PBEsol run on Ni3GeSi2 (Pmm2) finished: enthalpy of formation = -0.43 eV per atom
HSE06 run on SrMgPt2Sn (I-4m2), (100) surface, 4.3 Å film finished: computed E_gap = 0.00 eV
r2SCAN+rVV10 with HSE06 band edges run on NaCl(110) [Fm-3m]/YFeO3(001) [Pnma] interface finished: barrier height for holes going from NaCl to YFeO3 = -1.52 eV, barrier height for electrons going from YFeO3 to NaCl = 1.54 eV
HSE06 run on Ba4Ce2BiNbO12 (R-3) finished: computed E_gap = 2.62 eV
r2SCAN+rVV10 run on Rb4CeTb3S8 (R-3m) finished: M_tot (excl. Tb 4f) = 1 μB per formula unit, magnetisation without the terbium 4f contribution = 0.026 T
r2SCAN run on Zr3Cu2Zn4 (Cccm) finished: enthalpy of formation = -0.26 eV per atom
r2SCAN with HSE06 band edges run on LaAsO4 (I41/a), Mg on La's site, in the growth that favours it most finished: energy of formation for net charge +1 with the electron chemical potential at the VBM = 1.99 eV, energy of formation for net charge 0 with the electron chemical potential at the VBM = 2.83 eV, energy of formation for net charge -1 with the electron chemical potential at the VBM = 4.25 eV
PBEsol run on Sc4NiPd2Zn (R-3m) finished: density of states within about 0.2 eV of the Fermi energy = 0.741 states/eV per atom, GH = 34.41 GPa, modulus of elasticity (Hill average) = 93.61 GPa, elastic modulus C11 = 165.6 GPa, elastic modulus C12 = 89.75 GPa, elastic modulus C13 = 80.14 GPa
r2SCAN run on Y3InTe2 (Immm) finished: shear modulus G = 33 GPa, Young's modulus = 83 GPa
r2SCAN run on MgHgS2 (Cm), 300 K finished: median heat-carrier speed in the most thermally conductive direction = 2.1 km/s, κ-weighted median phonon lifetime for transport along the most conductive direction = 2.9 ps
SevenNet-l3i5 (machine-learned potential) run on SrMgCu4Sn2 (R-3m) finished: lowest q = 0 optical phonon frequency ν_opt (minus sign if imaginary) = 51.92 cm-1
r2SCAN run on Mn2Fe3GeSi2 (Cmcm), interstitial H finished: binding energy of an extra hydrogen atom to the host lattice = -0.03 eV, relaxation volume of one H interstitial = 1.1 Å³, change in total magnetic moment of the cell on adding one H atom = -0.03 Bohr magnetons, drop in the cell's total magnetization with one H atom added = 0.03 Bohr magnetons
r2SCAN+rVV10 run on sumanene (C21H12) finished: E_above_hull = 208 meV/atom, cohesive energy of the solid = 5.66 eV per atom, D_calc = 1.51 g/cm3
r2SCAN run on Sc3AgO (I4/mcm) finished: D_calc = 5.09 g/cm3
r2SCAN run on Zr2FeZn (P4/mmm) finished: ε″ (interband, 0.5 eV) = 35, ε″ (interband, 0.75 eV) = 35, ε″ (interband, 1 eV) = 31, ε″ (interband, 1.25 eV) = 23, ε″ (interband, 1.5 eV) = 24, ε″ (interband, 2 eV) = 19
r2SCAN+rVV10 run on La6Se5 (C2/m) finished: bulk modulus = 64 GPa
r2SCAN run on PdSn4 (Ccce), 300 K (remark: metallic, and in good metals electrons carry most of the heat; the lattice part leaves out scattering by electrons, so may be too high) finished: Wiedemann–Franz estimate of the electron thermal conductivity in PBEsol at 300 K = 32 W m⁻¹ K⁻¹, κL = 1.6 W m⁻¹ K⁻¹, isotopically pure lattice thermal conductivity = 1.6 W m⁻¹ K⁻¹, lattice thermal conductivity including grain-boundary scattering (100 nm grains) = 1.1 W m⁻¹ K⁻¹, lattice thermal diffusivity (D_lat) = 0.93 mm²/s, isochoric heat capacity Cv = 1.68 MJ/(m³ K), heat-capacity-weighted anharmonic linewidth-to-frequency ratio in percent = 3.2
r2SCAN+rVV10 run on Sr2CaMgSe4 (P2/m) finished: elastic stiffness constant C11 = 95.0 GPa, elastic stiffness constant C12 = 30.2 GPa, elastic stiffness constant C13 = 33.0 GPa, elastic stiffness constant C22 = 91.8 GPa, elastic stiffness constant C23 = 35.2 GPa, elastic stiffness constant C33 = 88.9 GPa
r2SCAN run on BaRh2Sn (P63/mmc) finished: enthalpy of formation = -0.49 eV per atom
r2SCAN run on ZrCrCo (Amm2) finished: net spin moment = 0.52 μB per atom
r2SCAN+rVV10 run on CsYbCoS3 (Cmcm) finished: orbital-resolved DOS at EF for Yb 5d (eV⁻¹ per Yb atom) = 0.023, orbital-resolved DOS at EF for Yb 4f (eV⁻¹ per Yb atom) = 1.97, orbital-resolved DOS at EF for Co 3d (eV⁻¹ per Co atom) = 0.39, orbital-resolved DOS at EF for S 3p (eV⁻¹ per S atom) = 0.21
r2SCAN+rVV10 run on Sr2SnS4 (Pnma) finished: m*_DOS (electrons) = 0.64 m_e, effective density of states at the conduction band edge at 300 K = 1.3e+19 per cm³, energy of the next conduction band above the lowest one = 0.00 eV, effective mass of holes = 2.4 m_e, density of states effective mass of holes = 3.8 m_e, 300 K effective density of valence-band states NV = 1.8e+20 per cm³
GW (G₀W₀@r2SCAN) run on zirconium disulfide (R-3m), +1% (0001) biaxial strain finished: computed E_gap = 1.96 eV [measured: unstrained ZrS2 (1T octahedral layered, P-3m1): band gap 1.68 eV]
r2SCAN+U+rVV10 run on PaTiBr6 (C2/m) finished: magnitude of the spin contribution to the protactinium magnetic moment in the presence of SOC = 0.96 Bohr magnetons, magnitude of the spin contribution to the titanium magnetic moment in the presence of SOC = 1.57 Bohr magnetons, net spin magnetic moment including spin–orbit interaction = 2.93 μB per formula unit